At the r2SCAN+U level, V4O7F6 in R3, No. 146 shows an energy of formation of -2.48 eV/atom.

At the DFT (r2SCAN) level, B2O3 (boron trioxide) in Aea2, No. 41 (no spin) shows a volume of 7.3 Å³/atom. As measured, B2O3 (P3121) has a volume of 9.05 Å³/atom (diffraction).

At the r2SCAN+rVV10 level, BiInO3 in Pna21 shows an energy of formation of -1.61 eV/atom.

At the an independent-particle absorption spectrum (r2SCAN+rVV10, shifted to HSE06's gap) level, Cs2Si2Se5 in C2/c, No. 15 shows a birefringence at 589 nm of 0.161, a refractive index at 589 nm of 2.25 and a calculated height of the onset of absorption above the band gap of 0.26 eV.

According to DFT (LDA), ScInN2 in P4/mmm (remark: without LO-TO splitting) has a top optical phonon of 527 cm-1.

At the DFT (r2SCAN) level, ScFe4As2 in P42/mnm shows a volume of 14.5 Å³/atom.

According to hybrid DFT (HSE06), TlNbOCl4 in C2 has a calculated least direct gap of 2.97 eV.

At the VASP (PBEsol with hybrid band edges) level, SnSe, doped with 10^19.6 cm⁻³ Li, grown at 700 °C with anion share 1 shows a log10 of the holes per cm³ of 19.86, an acceptor level of 0.00087 eV and a supersaturation of -0.221 eV.